Experimental results

Q: What cell volume has been measured for As (arsenic type, R-3m, hexagonal axes, 6 atoms per cell)?
A: 130 Å³, or 21.67 Å³ per atom.

Q: What cell volume has been measured for C8H12Br2Se (C2/c, 92 atoms per cell, 100 K, diffraction)?
A: 986.9 Å³, or 10.73 Å³ per atom.

Q: What cell volume has been measured for LuBO3 (R-3c, hexagonal axes, 30 atoms per cell, diffraction)?
A: 339.2 Å³, or 11.31 Å³ per atom.

Q: What cell volume has been measured for SiO2 (P41212, Z = 4, single crystal, 295 K, single-crystal X-ray diffraction)?
A: 171.1 Å³, or 14.26 Å³ per atom.

Q: What cell volume has been measured for SrGaCu2 (R-3m, hexagonal axes, Z = 3, diffraction)?
A: 251.6 Å³, or 20.96 Å³ per atom.

Q: What cell volume has been measured for CdNi (Fd-3m, Z = 48, diffraction)?
A: 1478 Å³, or 15.39 Å³ per atom.

Task: give the experimental result for CaMoO4 (I41/a, 24 atoms per cell).
Answer: cell volume 312.9 Å³, or 13.04 Å³ per atom

Q: What cell volume has been measured for TiB2 (AlB2 type, P6/mmm, Z = 1)?
A: 25.61 Å³, or 8.54 Å³ per atom.

Q: What cell volume has been measured for RbAlAs2O7 (P-1, 22 atoms per cell, diffraction)?
A: 303.7 Å³, or 13.80 Å³ per atom.

Q: What cell volume has been measured for VTeH8C3NO5 (P-1, 38 atoms per cell, 100 K, diffraction)?
A: 387.8 Å³, or 10.21 Å³ per atom.

Q: What cell volume has been measured for Rh2O3 (D5_1 type (corundum), R-3c, hexagonal axes, Z = 6)?
A: 312.7 Å³, or 10.42 Å³ per atom.

Q: What cell volume has been measured for CsI3 (Pnma, 16 atoms per cell, diffraction)?
A: 759.3 Å³, or 47.45 Å³ per atom.

Task: give the experimental result for K5In3F14 (P4/mnc, Z = 2, 113 K, diffraction).
Answer: cell volume 743.5 Å³, or 16.90 Å³ per atom

Q: What cell volume has been measured for NbPO5 (P4/n, 14 atoms per cell, 298 K, diffraction)?
A: 167.6 Å³, or 11.97 Å³ per atom.

Q: What cell volume has been measured for Na5LuW4O16 (I41/a, 104 atoms per cell, diffraction)?
A: 1463 Å³, or 14.07 Å³ per atom.

Q: What cell volume has been measured for CaHgPb (P63/mmc, Z = 2, diffraction)?
A: 153.7 Å³, or 25.62 Å³ per atom.

Q: What cell volume has been measured for KCdAu3(CN)6 (P312, 17 atoms per cell, 295 K, X-ray diffraction)?
A: 335 Å³, or 19.70 Å³ per atom.

Task: give the experimental result for CeZnSbO (P4/nmm, Z = 2, powder, 293 K, X-ray diffraction).
Answer: cell volume 166.9 Å³, or 20.87 Å³ per atom

Q: What cell volume has been measured for U3Si (D0c, I4/mcm, 16 atoms per cell)?
A: 316.3 Å³, or 19.77 Å³ per atom.

Task: give the experimental result for TiBr4 (D1_1 (SnI4 type), Pa-3, 40 atoms per cell, diffraction).
Answer: cell volume 1431 Å³, or 35.79 Å³ per atom

Q: What cell volume has been measured for B3N3Cl6 (R3, hexagonal axes, 36 atoms per cell)?
A: 697.2 Å³, or 19.37 Å³ per atom.

Task: give the experimental result for Mo3C2 (η (hexagonal), P63/mmc, 10 atoms per cell, quenched from melt, 40 at.% total C, X-ray diffraction).
Answer: cell volume 116.1 Å³, or 11.61 Å³ per atom